Formula; Symmetry; Case; experimental value; Method; Volume per atom [Å3/atom]
Sb2TeS2; R3m; -; -; r2SCAN+rVV10; 26.9
hexagonal Ta2Zr2VN5; P-6m2; -; -; r2SCAN; 10.9
trigonal Th2N2Se; P-3m1; +1% axial strain in the [1-100] direction; -; PET-OMat-S (machine-learned potential); 20.5
orthorhombic SrZn2As2; Pnma; -; -; r2SCAN+rVV10; 21.6
monoclinic La3B2N5; P21/c; -; volume = 13.70 Å³/atom (diffraction); r2SCAN; 13.7
rhombohedral Sb16S3; R-3m; -; -; r2SCAN+rVV10; 28.9
monoclinic MnNi2; C2/m; -; -; r2SCAN; 11.6
tetragonal CsCaP; P4/nmm; -; -; BEEF-vdW; 35.9